Computed values

| Compound | Symmetry | System | Theory | Remark | Top optical phonon [cm-1] | experiment |
|---|---|---|---|---|---|---|
| BaSr$_2$PtO$_6$ | P2$_1$/c, monoclinic | - | r2SCAN | has imaginary modes; without LO-TO splitting | 654 | - |
| Ba$_2$YVO$_6$ | Fm$\bar{3}$m, cubic | - | r2SCAN | without LO-TO splitting | 775 | - |
| PdIn$_2$ | R$\bar{3}$m, rhombohedral | on the lattice of AgIn2 | PBEsol | without LO-TO splitting | 130 | - |
| monoclinic Y$_2$WO$_6$ | - | - | r2SCAN | without LO-TO splitting | 836 | - |
| Sn$_4$SiGe$_5$ | R3m, rhombohedral | at 1 GPa | PET-OMAD-S (machine-learned potential) | without LO-TO splitting | 366 | - |
| BaAgCuSi | R3m, rhombohedral | - | PBEsol | without LO-TO splitting | 275 | - |
| MgVO2 | R-3m | - | PBEsol+U | without LO-TO splitting | 552 | - |
| Nb2PdSi2 | Immm | - | r2SCAN | without LO-TO splitting | 488 | - |
| PbC$_2$N$_2$S$_2$ | P$\bar{1}$, triclinic | - | r²SCAN+rVV10 | without LO-TO splitting | 2100 | PbC2N2S2 (C2/c): highest zone-centre phonon = 2034 cm⁻¹ (powder, 295 K, Raman) |
| Cs2RbKF4 | P2/m | on the lattice of Cs2RbTlF4 | HSE06 | without LO-TO splitting | 230 | - |
| MgSiAsP | Cc, monoclinic | - | r2SCAN | without LO-TO splitting | 470 | - |
| MnFe3S4 | P-42m | - | SevenNet-0 (machine-learned potential) | without LO-TO splitting | 439 | - |
| ZnHg$_6$Te$_7$ | R3m, rhombohedral | - | r2SCAN | without LO-TO splitting | 177 | - |
| NiAg3In2 | P2/m | - | HSE06 | without LO-TO splitting | 183 | - |
| pyrite-type GeN$_2$ | Pa$\bar{3}$, cubic | +1.5% biaxial strain in the (001) plane | r²SCAN+D3(BJ) | without LO-TO splitting | 973 | - |
| Ti$_2$Mo$_2$C$_3$N | R$\bar{3}$m, rhombohedral | - | MACE-MPA-0 (machine-learned potential) | without LO-TO splitting | 639 | - |